monoclinic Al₂Se₂S₃ in C2/m
functional: HSE06+D3(BJ)
average electron effective mass: 0.28 mₑ

zircon-type LuPO₄
functional: LAK
stiffness matrix element C33: 413 GPa
stiffness matrix element C44: 87.0 GPa
stiffness matrix element C66: 24.2 GPa
experiment: C33 = 382 GPa (Brillouin scattering), C44 = 84.6 GPa (Brillouin scattering), C66 = 21.7 GPa (Brillouin scattering)